Simulation summary

| Formula | Space group | Case | Functional | Result | experimental value |
|---|---|---|---|---|---|
| GaBP2 | P-4m2, #115 | - | DFT (PBEsol) | calculated density 3.823 g cm⁻³; average nearest-neighbour interatomic distance 2.103 angstrom; a 3.473 angstrom; lattice parameter c 5.130 angstrom; mean distance d_avg of the 4 nearest atoms from the P site 2.165 angstrom | - |
| TaNbB4 | Pmmm | compare: mixture | DFT (LDA) | V_LDA 8.89 Å³/atom; formation energy in the local density approximation -0.755 eV per atom | - |
| YGaN2 | P3m1, #156 | -2.25% biaxial strain in the (11-20) plane, other dimensions held | DFT (PBEsol) | strain energy per atom 14.81 meV atom⁻¹; average in-plane normal stress (+ tensile, − compressive) -7.058 GPa | - |
| Hf3CN2 | Immm, #71 | wavelength: 800, thickness: 10 | DFT (PBEsol) | CIELAB b* 52; chroma in the L*a*b* color space 53; solar absorption efficiency of a flat surface 29 %; daylight transmittance at a film thickness of 10 nm 72 %; hyperbolic window width ΔE 0.00 eV; difference in reflectivity between polarization directions at a wavelength of 800 nm 6 points | - |
| NbTaN2 | P-3m1 | - | DFT (r2SCAN) | cell volume per atom 10.8 Å³/atom | - |
| 4H-elemental silver | P6_3/mmc, #194 | -1.5% biaxial strain in the (0001) plane | PET-OMat-S (machine-learned potential) | cell volume per atom 17.5 Å³/atom | unstrained Ag (P63/mmc): volume = 18.04 Å³/atom (diffraction) |
| LiPt2Be | R-3m, #166 | - | DFT (r2SCAN) | formation energy -0.56 eV per atom | - |
| Mg2PtSi | P6_3/mmc, #194 | - | r2SCAN+rVV10 | calculated density 6.76 g cm⁻³; energy above the convex hull of competing phases -19 meV atom⁻¹; cohesive energy (E_coh) 4.28 eV per atom; DOS at EF 0.20 per eV per atom | - |
| CrVO3 | R3c, #161 | - | DFT (PBE) | formation energy -2.05 eV per atom | - |
| thorium orthosilicate (ThSiO4) | I4_1/amd, #141 | - | PET-MAD, quasi-harmonic to first order (on a structure that the potential relaxed and DFT didn't) | mean linear thermal expansivity at 300 K calculated with a machine-learned force field (MLFF) 2.2 ppm/°C; MLIP-predicted mean CLTE, 300 K to 1000 K 3.2 ppm/°C; Grüneisen γ (300 K, ML potential) 0.47; lattice thermal expansion coefficient (1/a)(da/dT) at 300 K with an ML potential 0.5 ppm/°C; MLIP-predicted axial thermal expansion coefficient αb at 300 K 0.5 ppm/°C; coefficient of linear thermal expansion parallel to c at 300 K (machine learning force field) 5.4 ppm/°C | linear thermal expansion coefficient = 2.5 10⁻⁶/K (zircon structure, 298 to 773 K), linear thermal expansion coefficient = 2.5 10⁻⁶/K (in the basal plane, 298 to 773 K, quoted from Subbarao), linear thermal expansion coefficient = 5.3 10⁻⁶/K (along c, 298 to 773 K, quoted from Subbarao) |
| Li2PtAl | F-43m, #216 | - | DFT (LDA) | frequency of the lowest Γ-point optical mode (negative values denote imaginary frequencies) 215.0 cm⁻¹ | - |
| Na3TlPt2Se4 | P21 | - | HSE06 with spin-orbit coupling | bandgap calculated using HSE06 with SOC 1.63 eV; HSE06 spin splitting at the valence band maximum 79 meV; VBM k-linear spin-splitting strength (HSE06+SOC) 0.20 eV Å; Rashba-like share of the spin pattern at the top of the valence band (HSE06 hybrid functional) 46 %; uniaxial share of the spin texture around the valence band maximum, calculated with HSE06 99 %; overall single-axis fraction of the VBM spin texture (HSE06) 99 % | - |